Y<sub>3</sub>GaS<sub>6</sub> in Cmc2<sub>1</sub>, no. 36 / HSE06 hybrid DFT / computed min. direct gap: 3.11 eV / computed E<sub>gap</sub> with SO coupling: 3.09 eV [experimental value: band gap 2.88 eV (powder, optical absorption edge)]
C<sub>10</sub>H<sub>4</sub>Ba<sub>2</sub>O<sub>9</sub> in C2/c, no. 15 / HSE06 hybrid DFT / computed min. direct gap: 3.77 eV / computed E<sub>gap</sub> with SO coupling: 3.75 eV
BaTiTeO<sub>6</sub> in P-31c, no. 163 / HSE06 hybrid DFT / computed min. direct gap: 4.27 eV / computed E<sub>gap</sub> with SO coupling: 4.26 eV / computed smallest same-k valence-to-conduction gap with SOC: 4.26 eV
Cu2ZnSnS4 in I-42m / r2SCAN meta-GGA / computed min. direct gap: 0.33 eV / computed E<sub>gap</sub> with SO coupling: 0.32 eV